Calculated properties

1. CaBiO3 in R-3: r2SCAN K_0 101 GPa
2. Mg3Fe2O5 in P-1: r2SCAN+U K_0 171 GPa; vs measured: Mg0.6Fe0.4O (alloy, magnesiowustite): bulk modulus = 157 GPa (powder, isothermal, static compression)
3. Sr3In2O5F2 in I4/mmm: r2SCAN K_0 110 GPa
4. AgGaTe2 in I-42d: PBEsol K_0 49 GPa; vs measured: bulk modulus = 41.2 GPa (by x-ray diffraction under pressure, on a powder)
5. Ta6Zn7 in R-3m: r2SCAN K_0 180 GPa
6. W3Mn3C in Fd-3m: r2SCAN K_0 206 GPa
7. NbW5 in C2/m: PBEsol K_0 299 GPa
8. Ca2GeO4 in P21/c: r2SCAN K_0 101 GPa